For actinium, the ionization potential is 5.38 eV.

The ionization potential of thorium is 6.31 eV.

For uranium, the ionization potential is 6.19 eV.

In the gas phase, neptunium has an ionization potential of 6.27 eV as a free atom.

The ionization potential of the plutonium atom is 6.03 eV.

Americium has an ionization potential of 5.97 eV.